Simulation summary

[r²SCAN] intermetallic YSc3Fe [Pm-3m]: unscreened Drude plasma energy = 3.38 eV, energy of the lowest-lying plasmon = 12.46 eV, opaque-surface solar absorptance α_sol = 46 %, daylight transmission at 10 nm thickness = 24 %, avg. Im ε_inter for λ from 800 to 2500 nm = 23
[r²SCAN] GaCu2BS4 [Pna2_1], temperature: 300: κL along the highest-κ direction at 300 K (r2SCAN, BTE) = 7.71 W/m·K, direction-averaged phonon thermal conductivity of the isotopically pure crystal at 300 K from the Boltzmann transport equation with r2SCAN = 6.80 W/m·K, four-phonon scattering fraction for heat-carrying modes at 300 K from the Boltzmann transport equation with r2SCAN = 8.9 %, Λ50 at 300 K (phonon BTE, r2SCAN) = 125.1 nm, a-axis lattice thermal conductivity at 300 K (r2SCAN, phonon BTE) = 5.97 W/m·K, component of the lattice thermal conductivity tensor along b at 300 K (DFT-r2SCAN, BTE) = 6.54 W/m·K
[GGA-PBEsol] WRb2F4Cl2 [C2/m], I_Cl center, 1 out of 8: DOS within ~0.4 eV of EF = 0.740 states/eV per atom
[r2SCAN+rVV10] intermetallic SrCuBi [P6_3/mmc], Mn at infinite dilution (remark: it replaces Cu): dissolution energy at saturation = 1.20 eV, change in volume on solute incorporation = 7.4 Å³ per solute atom, μ_solute = 3.8 Bohr magnetons
[r2SCAN+rVV10] La4SbTeS2 [Imma]: spectral position of the reflectivity minimum = 640 nm, reflectance at the dip = 20 %
[revPBE] hcp Cd [P63/mmc]: elastic constant C33 = 33.3 GPa, elastic constant C44 = 8.5 GPa, elastic constant C66 = 12.0 GPa; vs measured: C33 = 51.4 GPa (hcp, single crystal), C44 = 20.4 GPa (hcp, single crystal), C66 = 37.5 GPa (hexagonal, single crystal, 298 K)
[r²SCAN] intermetallic La8RuRh3 [C222]: La 5d partial density of states at the Fermi level per eV per La atom = 0.89, La 4f partial density of states at the Fermi level per eV per La atom = 0.076, Ru 4d partial density of states at the Fermi level per eV per Ru atom = 0.16, Rh 4d partial density of states at the Fermi level per eV per Rh atom = 0.10
[MACE-MPA-0+D3(BJ) (machine-learned potential)] ordered In0.125Ga0.875Se0.75S0.25 [P3m1], +2% strain along [11-20], no Poisson relaxation: lowest zone-centre optic mode frequency (negative when imaginary) = 10.81 cm-1
[r²SCAN] SrSnP2O8 [P-3]: valence-band hole effective mass within the ab plane = 3.1 m_0, m*h,∥c = 2.1 m_0
[HSE] intermetallic CaZrIr2Al [I-4m2]: elastic constant C33 = 214.8 GPa, elastic constant C44 = 25.77 GPa, VRH Poisson's ratio = 0.383, longitudinal sound speed in the polycrystalline material = 4.370 km s⁻¹, isotropic aggregate VS = 1.905 km s⁻¹, Debye temperature from elastic wave velocities = 235.4 K
[r²SCAN] intermetallic BaCuSn [C2/m] (remark: metallic, and in good metals electrons carry most of the heat): ratio of bulk to shear moduli (K/G) = 2.43, longitudinal speed of sound = 3.11 km s⁻¹, transverse wave speed cT = 1.60 km s⁻¹, average sound speed v_avg = 1.80 km s⁻¹, Debye temp. = 172 K, minimal lattice thermal conductivity (k_min) = 0.36 W/m·K
[r2SCAN + spin-orbit coupling] intermetallic YCo2Zn10 [Fmmm]: m_orb(Y) for M ∥ b = -0.001 Bohr magnetons, m_orb(Co) for M ∥ b = 0.073 Bohr magnetons, Co orbital moment for magnetization along the a axis = 0.068 Bohr magnetons
[r²SCAN] tetragonal lanthanum niobate, Hf_Nb center, 1 out of 8: total spin magnetic moment of the cell = 1 Bohr magnetons, largest on-site spin moment = 0.119 Bohr magnetons
[r2SCAN+U] TlFe(CO3)2 [R-3]: paramagnetic Curie–Weiss temperature = -94 K
[HSE] BN [F-43m]: ε(0) = 6.7; vs measured: static permittivity = 7.1 (300 K, infrared reflectivity)
[HSE] Ca2Ga2O5 (calcium gallium oxide) [Ima2], Pb_Ga center (6-fold site), 1 out of 8: calculated largest Eg near the Fermi energy = 2.192 eV, calculated E_LUMO − E_HOMO = 0.000 eV
[r²SCAN] alpha-Mg2V2O7 [P21/c], -2% uniaxial strain along [010] (remark: without LO-TO splitting): ω_max(Γ) = 1007 cm-1
[DFT-LDA] intermetallic Au2Sn [I4/mcm]: mean atomic volume = 20.4 Å3/atom
[r²SCAN] intermetallic Mg8Au3Sn2 [Cmmm]: calculated VBM–CBM gap = 0.00 eV
[r²SCAN] YAlS3 (yttrium aluminum sulfide) [Pnma]: vibrational contribution to the free energy at 50 K = 42 meV/atom, vibrational contribution to the free energy at 100 K = 40 meV/atom, vibrational contribution to the free energy at 200 K = 26 meV/atom, vibrational contribution to the free energy at 298 K = 3 meV/atom, vibrational contribution to the free energy at 600 K = -108 meV/atom, vibrational contribution to the free energy at 1000 K = -315 meV/atom
[HSE] V8Rh [I4/mmm], +2.4% uniaxial strain along [001]: DOS within ~0.2 eV of EF = 0.760 states/eV per atom, strain-induced change in total energy = 5.752 meV/atom, σ_uniaxial (tensile > 0) = 6.233 GPa
[r2SCAN with HSE06 band edges] calcium thiogallate (CaGa2S4) [Fddd], F_S center, Wyck. 32h, x/a = 0.0, y/b = 0.34, z/c = 0.5: E(1-/1+) - E_VBM = 2.42 eV, E_CBM - E(1-/1+) = 1.53 eV
[r2SCAN+rVV10 with HSE06 band edges] niobium trisulfide-I, H_i center, in the growth regime where the defect forms most readily (remark: further charges may be stable): defect formation energy of the +1 charge state for EF at the valence band edge = 0.92 eV, defect formation energy of the 0 charge state for EF at the valence band edge = 1.55 eV, defect formation energy of the -1 charge state for EF at the valence band edge = 2.01 eV
[HSE] GaPSeS3 [P1], F_S center, position 1a, x/a = 0.59, y/b = 0.66, z/c = 0.74: E(1-/1+) - E_VBM = 1.64 eV, E_CBM - E(1-/1+) = 1.50 eV
[PET-MAD-S 1.6 (machine-learned potential)] Ba2AuN (barium gold nitride) [R3m]: lowest zone-centre optic mode frequency (negative when imaginary) = 44.29 cm-1
[HSE06 + spin-orbit coupling] AuIrSe2 (gold iridium selenide) [R-3m], electrons as charge carriers: (S²σ/τ)_max at T = 300 K = 16 ×10¹⁰ W/(m K² s), (S²σ/τ)_max at T = 600 K = 45 ×10¹⁰ W/(m K² s), (S²σ/τ)_max at T = 900 K = 91 ×10¹⁰ W/(m K² s)
[GGA-PBEsol] intermetallic RuCoCuAl [P4mm] (remark: without LO-TO splitting): ω_max(Γ) = 322 cm-1
[BEEF-vdW] tolbachite (copper(II) chloride): formation energy per atom = -0.64 eV per atom; vs measured: formation enthalpy = -217.6 kJ/mol (298 K)
[r²SCAN] intermetallic CaMg2Ag [Cmcm]: CIELAB lightness = 86, colour parameter a* = 0.00, b* value = -7, metric chroma C*ab = 7
[r²SCAN] CuHfTiS4 (copper hafnium titanium sulfide) [Imma]: stiffness coefficient c44 = 36.8 GPa, stiffness coefficient c55 = 46.0 GPa, stiffness coefficient c66 = 33.2 GPa
[r2SCAN+rVV10] CsNa2BiBr6 (cesium sodium bismuth bromide) [R3]: E above hull = 43 meV/atom, cohesive energy = 2.90 eV per atom, D_calc = 4.22 g cm⁻³, SOC-corrected formation energy = -1.414 eV per atom
[r2SCAN+rVV10] Re2RuZn2P3 (rhenium ruthenium zinc phosphide) [Pnma]: mean atomic volume = 13.7 Å3/atom